CoTi3TaO10 in P-1; r2SCAN+U; volume: 11.7 Å^3/atom
tetragonal BiOI in P4/nmm; rVV10; volume: 25.4 Å^3/atom [experiment: volume = 24.16 Å³/atom (diffraction)]
Y3As2Se in Immm; r2SCAN meta-GGA; volume: 24.4 Å^3/atom
barium strontium zinc oxide (BaSrZn4O6) in C2/m; DFT (PBEsol); volume: 14.0 Å^3/atom
lanthanum platinum zinc germanide (LaPtZnGe2) in P4/nmm; r2SCAN meta-GGA; volume: 19.7 Å^3/atom
CsCl-type CoSi in Pm-3m, -4.5% biaxial strain in the (001) plane; r2SCAN+rVV10; volume: 10.2 Å^3/atom
NaMgNpBr6 in P-31c; r2SCAN+U; volume: 32.0 Å^3/atom
Cu-Au-Li compound CuAuLi8 in I41/a, (001) biaxial strain, ε = +1%; r2SCAN meta-GGA; volume: 16.1 Å^3/atom
La-Ni-Ir compound La2NiIr3 in R-3m; r2SCAN meta-GGA; volume: 18.3 Å^3/atom
Fe2CoPt2Ni3 in Pmmm, -0.75% uniaxial strain along [100]; DFT (PBEsol); volume: 11.9 Å^3/atom
tetradymite-type Bi2Se2Te; optB86b-vdW; volume: 30.7 Å^3/atom [experiment: volume = 29.43 Å³/atom (diffraction)]
magnesium zinc oxide (Mg3ZnO4) in Cmmm, (001) biaxial strain, ε = +2.4%; DFT (PBEsol); volume: 9.8 Å^3/atom
Ti-Ta-Fe compound TiTaFe6 in R-3m; r2SCAN meta-GGA; volume: 13.2 Å^3/atom
Pb3Bi2Te2Se4 in R-3m; HSE06+D3; volume: 29.1 Å^3/atom
Mg2SeTe in P4/mmm; MS2; volume: 23.3 Å^3/atom
sodium chromium oxide (Na3CrO4) in I-42m; r2SCAN meta-GGA; volume: 14.6 Å^3/atom